Al₂SiO₅ [Pnnm, #58] by r2SCAN, quasi-harmonic to first order, at constant pressure, with the electrons' part, if any => Cp(300 K) from r2SCAN 124.0 J/(mol K); vs expt.: heat capacity 122.6 J/(mol K) (298.15 K, evaluated compilation)
Mg₂MoO₄ [Fd-3m, #227] by r2SCAN, quasi-harmonic to first order, at constant pressure, with the electrons' part, if any => Cp(300 K) from r2SCAN 133.7 J/(mol K)